Compound; Space group; System; Method; Volume [Å³ per atom]; experiment
Be(OH)F; No. 46; -; r2SCAN; 9.6; -
purple plague (AuAl2); -; -; r2SCAN; 18.1; volume 18.00 Å³/atom (diffraction)
K2Bi2Ta2WO12; No. 148; -; r2SCAN; 12.8; -
rhombohedral BiFeO3; R3c; -; r²SCAN+rVV10; 12.2; volume 12.48 Å³/atom (diffraction)
K2MgH4; No. 139; -; r2SCAN; 15.5; volume 15.82 Å³/atom (diffraction)
ZrO2; P42/nmc; -; r²SCAN+rVV10; 11.2; volume 11.13 Å³/atom (diffraction)
hcp Re; P63/mmc; -; PBEsol; 14.6; volume 14.71 Å³/atom (diffraction)
2H-silicon carbide; -; ε_biax = +1.5% in the (0001) plane; GFN1-xTB (tight binding); 11.6; unstrained SiC (P63mc): volume 10.34 Å³/atom (diffraction)